Calculations on SrO2 (I4/mmm, No. 139) with DFT-r2SCAN yield a cell volume per atom of 13.9 A^3/atom. When it is measured, the volume is 13.76 Å³/atom (diffraction). Calculations on La2AlSi2 (Immm) with optB86b-vdW yield a cell volume per atom of 23.2 A^3/atom. Calculations on Li2Ba2AgAsTe2 (P3m1, No. 156) with r2SCAN+rVV10 yield a cell volume per atom of 29.4 A^3/atom. With r2SCAN+rVV10, we obtain for Mo6AsTe6Br (R-3, No. 148) a cell volume per atom of 25.0 A^3/atom. Calculations on V2MoO5 (Cmcm, No. 63) with r2SCAN+U yield a cell volume per atom of 12.0 A^3/atom. Calculations on LaSiP (Cmcm, No. 63) with DFT-r2SCAN yield a cell volume per atom of 23.2 A^3/atom. With DFT-r2SCAN, we obtain for CaGa2Ge2 (P-3m1, No. 164) a cell volume per atom of 21.6 A^3/atom. Calculations on Sr3Sn2MoO9 (C2/m, No. 12) with r2SCAN+U yield a cell volume per atom of 13.3 A^3/atom. With PET-OMat-S (machine-learned potential), we obtain for HfZrMo4 (F-43m, No. 216) a cell volume per atom of 18.2 A^3/atom. With r2SCAN+rVV10, we obtain for CaSb2F12 (C2, No. 5) a cell volume per atom of 14.0 A^3/atom. With DFT-r2SCAN, we obtain for CaNb2O4 (Pbcm, No. 57) a cell volume per atom of 12.6 A^3/atom. As measured, it has a volume of 12.55 Å³/atom (diffraction). Calculations on AlCrZr12N16 (P4/mmm) with DFT-r2SCAN yield a cell volume per atom of 12.2 A^3/atom. Calculations on Cd3Be3S2Se4 (P3m1, No. 156) with DFT-r2SCAN yield a cell volume per atom of 21.7 A^3/atom. Calculations on GaSi3C3N (Pm, No. 6) with BEEF-vdW yield a cell volume per atom of 10.7 A^3/atom. Calculations on Rh3Sb (I4/mmm, No. 139) with DFT-r2SCAN yield a cell volume per atom of 15.2 A^3/atom. Calculations on pyrochlore Bi2Tc2O7 with r2SCAN+rVV10 yield a cell volume per atom of 12.8 A^3/atom. Calculations on Ga4Al2P5Sb (P3m1, No. 156) with DFT-r2SCAN yield a cell volume per atom of 21.7 A^3/atom. With DFT-r2SCAN, we obtain for CaIr2P2 (I4/mmm, No. 139) a cell volume per atom of 15.6 A^3/atom. In experiments on CaIr2P2 (P3221), the volume is 17.74 Å³/atom (diffraction). Calculations on Cd4SnSe5 (I4/mmm) (-0.75% uniaxial strain along [110]) with BEEF-vdW yield a cell volume per atom of 25.1 A^3/atom. Calculations on Ni2Au3CuSn6 (P-31c, No. 163) (P = 4 GPa) with DFT-PBEsol yield a cell volume per atom of 18.8 A^3/atom. Calculations on CoInSn (F-43m) with MS-PBEl yield a cell volume per atom of 19.2 A^3/atom. With DFT-PBE, we obtain for orthorhombic PtGe a cell volume per atom of 16.9 A^3/atom. Experiment gives it a volume of 16.08 Å³/atom (diffraction). Calculations on CsTl3In4Se6 (C2/m, No. 12) with HSE06+D3 yield a cell volume per atom of 30.8 A^3/atom. With DFT-r2SCAN, we obtain for Li2EuYF8 (I-4, No. 82) a cell volume per atom of 12.2 A^3/atom. With GFN1-xTB (tight binding), we obtain for WTiS2Se2 (P-6m2) (-1.2% biaxial strain in the (0001) plane) (remark: doubtful: it relaxed to a cell whose proportions differ from the given one's by over 8%) a cell volume per atom of 17.3 A^3/atom. Calculations on BeCdZn2Se4 (R3m) with SevenNet-0 (machine-learned potential) yield a cell volume per atom of 23.5 A^3/atom. With DFT-r2SCAN, we obtain for Ca3MgSi6 (Pm, No. 6) a cell volume per atom of 24.5 A^3/atom. Calculations on MgSc2Se4 (P-42m) with DFT-HSE06 yield a cell volume per atom of 29.5 A^3/atom. Calculations on K3TlBr6 (P21/c, No. 14) with r2SCAN+rVV10 yield a cell volume per atom of 34.1 A^3/atom. With r2SCAN+U+rVV10, we obtain for Rh2O3(II)-type Fe2O3 (Pbcn) a cell volume per atom of 9.8 A^3/atom. When Fe2O3 (R-3c) is measured, the volume is 10.06 Å³/atom (diffraction). Calculations on W5MoSi2 (P-4m2, No. 115) with DFT-r2SCAN yield a cell volume per atom of 14.8 A^3/atom. With r2SCAN+rVV10, we obtain for MgV2O2F8 (C2/m, No. 12) a cell volume per atom of 13.8 A^3/atom.